Simulation summary

| crystal | symmetry | system | theory | mean atomic volume [Å³/atom] | measured |
|---|---|---|---|---|---|
| Ni8PdAuSn2 | P-1 | at 5 GPa | DFT (PBEsol) | 12.4 | - |
| hexagonal Fe2(SeO3)3 (iron(III) selenite) | P6_3/m | - | r2SCAN+U | 14.4 | volume = 14.04 Å³/atom (293 K, diffraction) |